Calculated properties

PBEsol gives ClHMg (space group P6_3/mmc, no. 194) a V/N of 19.6 Å3/atom.
r2SCAN+rVV10 predicts that a-Te-Ge-Sb (20 at.% Ge and 13 at.% Sb, balance Te) (remark: a learned potential made the glass) has a vibrational specific heat (harmonic, T = 100 K) of 0.177 J g⁻¹ K⁻¹, a vibrational specific heat (harmonic, T = 150 K) of 0.196 J g⁻¹ K⁻¹, a vibrational specific heat (harmonic, T = 200 K) of 0.204 J g⁻¹ K⁻¹, a vibrational specific heat (harmonic, T = 250 K) of 0.208 J g⁻¹ K⁻¹, a vibrational specific heat (harmonic, T = 300 K) of 0.210 J g⁻¹ K⁻¹ and a vibrational specific heat (harmonic, T = 400 K) of 0.212 J g⁻¹ K⁻¹.
r2SCAN+U predicts that Br8CaNa2Pu (space group P2/m, no. 10) has a net magnetization of 0.33 μB per atom.
r2SCAN gives CuFeCr4S8 (space group F-43m) a largest atomic magnetic moment of 3.47 μ_B, a saturation magnetization of 0.34 T and a ferromagnetic stabilization energy relative to the lowest competing magnetic order of -122 meV per magnetic atom. Experimentally, CuFeCr4S8 (F-43m) has an ordered moment of 3.06 μB (powder, for Fe, neutron diffraction). Experimentally, Fe0.5Cu0.5Cr2S4 (alloy, cation-ordered spinel, F-43m) has a saturation moment per atom of 0.247 μB (298 K, room temperature, not low-temperature saturation, vibrating sample magnetometer).
r2SCAN predicts that AlHgSbTe (space group Pmn2_1, no. 31) has a V/N of 32.0 Å3/atom.
r2SCAN gives B4NiTi (space group P6/mmm, no. 191) a real part of the dielectric constant at a wavelength of 633 nm of 1.5 and an imaginary permittivity ε″ at 633 nm of 18.
r2SCAN predicts that Bi3Sc10Te3 (space group P-62m, no. 189) has a n(Sc 3d) per atom summed over filled states of 2.1, a DOS-weighted average of E − E_F over occupied Sc 3d states of -1.68 eV, a n(Bi 6s) per atom summed over filled states of 1.6, a DOS-weighted average of E − E_F over occupied Bi 6s states of -11.87 eV, a n(Bi 6p) per atom summed over filled states of 3.9 and a DOS-weighted average of E − E_F over occupied Bi 6p states of -3.47 eV.
r2SCAN predicts that a (100)-oriented surface of GeIn2S4 (space group Pnma, no. 62) (top layer S, then Ge) has a specific surface energy of 0.29 J/m².